Calculated properties

- LaCoC (space group P21/c): HSE06 (remark: doubtful) theoretical lowest direct band-gap energy E_dir 0.505 eV
- monoclinic Cs₂BaCaZnSe₄ (space group Cm, monoclinic), +1% biaxial strain parallel to (010): BEEF-vdW theoretical lowest direct band-gap energy E_dir 1.543 eV
- rhombohedral Pb₃CdSnTe₅ (space group R3m, rhombohedral): PBEsol theoretical lowest direct band-gap energy E_dir 0.477 eV
- Al5P2AsN2 (space group I-4m2): HSE06 theoretical lowest direct band-gap energy E_dir 2.505 eV
- rhombohedral ordered Cd₀.₂₅Zn₀.₇₅S₀.₅Te₀.₅ (space group R3m, rhombohedral): r²SCANh theoretical lowest direct band-gap energy E_dir 0.797 eV
- Ba4CaO5 (space group I4/m), on the lattice of Sr4CaO5: HSE06 theoretical lowest direct band-gap energy E_dir 3.326 eV
- trigonal CsSrInBr₆ (space group P312, trigonal): r²SCAN theoretical lowest direct band-gap energy E_dir 3.449 eV
- orthorhombic BaAu₂GeSe₄ (space group I222, orthorhombic): HSE06 theoretical lowest direct band-gap energy E_dir 1.283 eV
- trigonal ordered Na₀.₅Li₀.₅ScS₂ (space group P3m1, trigonal), pressure: 8 GPa: r²SCAN theoretical lowest direct band-gap energy E_dir 2.638 eV
- TiSnPtSe6 (space group P312), at 2 GPa: HSE06 theoretical lowest direct band-gap energy E_dir 0.779 eV
- rhombohedral ordered Mg₀.₈Zn₀.₂S₀.₆Se₀.₄ (space group R3m, rhombohedral): HSE06 theoretical lowest direct band-gap energy E_dir 3.268 eV
- Xe (space group P63/mmc), at 6 GPa: HSE06+D3 theoretical lowest direct band-gap energy E_dir 7.837 eV, hole conductivity effective mass (directional harmonic mean) 0.806 m0; vs experiment: Xe (Fm-3m) at ambient pressure: band gap = 9.28 eV (experimental value quoted from Haensel et al.)